Computed values

At the DFT (r2SCAN) level, a neutral Ag vacancy defect (VAg) in Ag₆GeO₄(SO₄) (I4₁/amd) (site 8e at 0 0.25 0.11, Ag-rich) shows a formation energy before relaxation of 0.98 eV and a change in net magnetisation of 0.0 μB.
At the DFT (r2SCAN) level, Pt (I4/mmm) shows a real part of the dielectric function at 633 nm of -27 and an imaginary dielectric function ε2(633 nm) of 16.
At the DFT (r2SCAN) level, Ca₅Pd₂Ga (I4/mcm) shows a compression modulus of 39 GPa.
At the RPBE level, the (102) surface plane of CoPdPt₂ (P4/mmm) (remark: on (102), next to Co and Pt, at a higher saddle than the lowest, with the bond at 1.78 Å) shows a RPBE transition-state energy for O₂ dissociation of -0.12 eV.
At the DFT (r2SCAN) level, Cs3Rh2F9 (P63/mmc) shows a Bader volume averaged over Cs sites of 35.1 Å3, a Bader volume averaged over Rh sites of 11.9 Å3 and a Bader volume averaged over F sites of 15.6 Å3.
At the r²SCAN + SOC level, electrons as charge carriers in orthorhombic SrSnO₃ (Pnma) shows a Seebeck coefficient S at T = 600 K and doping concentration 1e+18 cm⁻³ of -453 μV K⁻¹, a Seebeck coefficient S at T = 600 K and doping concentration 1e+19 cm⁻³ of -259 μV K⁻¹ and a Seebeck coefficient S at T = 600 K and doping concentration 1e+20 cm⁻³ of -97 μV K⁻¹.
According to r²SCAN shifted to the HSE06 gap + SOC, Cs₂AgBiI₆ (Fm3̄m) has a zero-frequency electronic refractive index of 2.55, an electronic dielectric constant of 6.52, a n at 589 nm of 4.23, a threshold energy for direct absorption of 1 per micrometer of 1.87 eV, a computed absorption onset energy minus bandgap of 0.72 eV and a threshold energy for direct absorption of 10 per micrometer of 2.04 eV.
At the G0W0 from r²SCAN level, IrAl₄ (C2/m) shows a G0W0 quasiparticle lifetime of electrons 2 eV above the Fermi level of 16.9 fs, an electron λ_inel (2 eV, G₀W₀) of 10.2 nm, an electron λ_inel (5 eV, G₀W₀) of 2.9 nm, a G0W0 quasiparticle lifetime of holes 2 eV below the Fermi level of 8.9 fs and a G0W0 hole inelastic mean free path at 2 eV of 4.9 nm.
According to LAK, Mg₂SeTe (R3̄m) has a formation energy from the elements of -1.01 eV/atom.
At the HISS level, K2Sr(SO4)2 (R-3m) shows a computed HISS band gap of 9.00 eV and a computed excess of the smallest direct bandgap over the fundamental bandgap at the HISS level of 0.00 eV.
At the HSE06 + SOC level, holes in MgNb2O6 (C2/m) shows a Seebeck coefficient S at T = 300 K and doping concentration 1e+18 cm⁻³ of 742 μV K⁻¹, a Seebeck coefficient S at T = 300 K and doping concentration 1e+19 cm⁻³ of 544 μV K⁻¹, a Seebeck coefficient S at T = 300 K and doping concentration 1e+20 cm⁻³ of 347 μV K⁻¹ and a Seebeck coefficient S at T = 300 K and doping concentration 1e+21 cm⁻³ of 163 μV K⁻¹.
At the r²SCAN+rVV10 with HSE06 band edges level, PbO on PdS2 (remark: this method failed a lab check: barrier for holes) shows an Ev(PdS₂) - Ev(PbO) of -0.656 eV.
According to DFT (r2SCAN), Ba₃Ag₂Au₄ (C2/m) has a L* of 76, an a* value of -2, a CIE b* of 10 and a chroma in the CIE L*a*b* colour space of 10.
At the hybrid DFT (HSE06) level, the (110) surface plane of Cs₂LiFeCl₆ (Fm3̄m) (7.1 Å film) (remark: not the ground state) shows an average distance from each atom to its closest neighbor of 2.557 Å, a vertical distance between the film's topmost and bottommost nuclei of 6.867 Å and a minimum nearest-neighbour distance of 2.248 Å.
At the DFT (r2SCAN) level, HfTi₃Co₂Au₂ (Cm) shows a lattice parameter a of 10.82 Å, a cell parameter along the b axis of 8.467 Å, a lattice constant c of 6.208 Å, a ρ of 10.94 g cm⁻³, an average distance from each atom to its closest neighbor of 2.485 Å and an interaxial angle β in the conventional cell of 117.2 °.
According to r²SCAN with HSE06 band edges, a C atom occupying an O lattice site (CO) in KScO₂ (R3̄m) (in the growth that favours it most) (remark: further charges may be stable) has an E_f(q = +4, EF = E_VBM) of -4.56 eV, an E_f(q = +3, EF = E_VBM) of -2.24 eV, an E_f(q = +2, EF = E_VBM) of 0.37 eV, an E_f(q = +1, EF = E_VBM) of 2.46 eV, an E_f(q = 0, EF = E_VBM) of 4.50 eV and an E_f(q = -1, EF = E_VBM) of 7.74 eV.
According to HSE06 + SOC, Sb2Se3 (C2/m) has an intrinsic carrier concentration at 600 K of 2.8e+16 cm⁻³ and an intrinsic carrier concentration at 900 K of 8.5e+17 cm⁻³.
At the DFT (r2SCAN) level, MgPdCuAg (F4̄3m) shows an interband contribution to ε2 at 0.5 eV of 23, an interband contribution to ε2 at 0.75 eV of 6.5, an interband contribution to ε2 at 1 eV of 2.8, an interband contribution to ε2 at 1.25 eV of 1.7, an interband contribution to ε2 at 1.5 eV of 1.4 and an interband contribution to ε2 at 2 eV of 5.8.
According to r²SCAN+rVV10 with HSE06 band edges, an Ag vacancy defect (VAg) in AgCuCdGeSe₄ (I4̄) (in the growth that favours it most) has an E_f(q = 0, EF = E_VBM) of 0.70 eV and an E_f(q = -1, EF = E_VBM) of 0.75 eV.
At the r²SCAN with HSE06 band edges level, a Li atom occupying a Mg lattice site (LiMg) in MgBeO₂ (Pna2₁) (remark: further charges may be stable) shows a ZPL position for electron capture by a center of charge 0 of 4.71 eV, a relaxation energy for electron capture in charge state 0 of 1.49 eV, a ⟨ħω⟩ (e⁻ capture, initial q = 0) of 83 meV, a Huang–Rhys factor (lower bound) for electron capture in the 0 charge state of 18.0, a classical barrier for electron capture by multiphonon emission at a center of charge 0 of 1.74 eV and a PL band maximum ħω_max for radiative capture of a CBM electron in charge state 0 of 3.22 eV.
According to SCAN, MnAl₂O₄ spinel (Fd3̄m) has a formation energy from the elements of -2.96 eV/atom. Experiment gives MnAl2O4 (Fd-3m) a formation enthalpy of -501.4 kcal/mol (spinel, 298 K).
According to r²SCAN+U, NiNb₂O₆ (P4₂/mnm) (remark: has imaginary modes; without LO-TO splitting) has a top zone-centre optical mode of 857 cm-1. Measurements on NiNb2O6 (columbite, orthorhombic, Pbcn) find a highest zone-centre phonon of 882 cm⁻¹ (powder, 300 K, micro-Raman).
According to DFT (r2SCAN), Sc₄AgAu₂Zn (R3̄m) has a cell volume per atom of 19.2 Å³ per atom.
According to DFT-PBEsol, Mg2HgSSe2 (P3m1) has a ΘD (elastic) of 202.7 K.
At the DFT (r2SCAN) level, Hf2IrZn (P4/mmm) shows a (Vxx − Vyy)/Vzz at the Hf site of 0.00, a principal component of the electric field gradient at the zinc site of 2.63 ×10²¹ V/m² and a (Vxx − Vyy)/Vzz at the Zn site of 0.00.
According to hybrid DFT (HSE06), TiZr (Pmma) (remark: doubtful) has a mean Fermi speed of 3.943 10⁵ m/s.
According to DFT (r2SCAN), HfAu₂Zn₈ (Immm) has a compression modulus of 96 GPa.
According to DFT (r2SCAN), TiV₅C₆ (C2/m) has a cell volume per atom of 9.1 Å³ per atom.
According to MACE-MPA-0 (machine-learned potential), Lu2Pd3ZnSi4 (P-4m2) has a lowest optical-branch frequency at the BZ center (negative for an imaginary mode) of 44.20 cm-1.
At the r²SCAN+rVV10 level, Ce2ZnAs4 (Cmm2) (remark: the magnetic order is undecided) shows a largest atom-resolved magnetic moment of 0.83 μB, a saturation magnetization of 0.00 T, a Fermi-level spin polarization magnitude of 1 % and an energy change from FM to the most stable non-FM ordering of -1 meV per magnetic atom.
At the DFT (r2SCAN) level, Hf₂Ta₃Ge₄ (P2₁/c) shows a principal component of the electric field gradient at the hafnium site of 8.81 ×10²¹ V/m², a (Vxx − Vyy)/Vzz at the Hf site of 0.36, an abs(CQ) for Hf of 718 MHz and a highest-frequency Hf NQR line of 152 MHz.
According to r²SCAN+rVV10, Ga₂Se₂S (I4₁md) (at 300 K) has a lattice heat conductivity of 2.7 W/m·K, a phonon thermal conductivity of the isotopically pure crystal of 2.7 W/m·K, a κ_lat (grain size 100 nm) of 1.7 W/m·K, a thermal diffusivity α (lattice only) of 1.9 mm²/s, a volumetric specific heat at constant volume of 1.42 MJ/(m³ K) and an anharmonic phonon linewidth as a percentage of phonon frequency (weighted by heat capacity) of 2.1.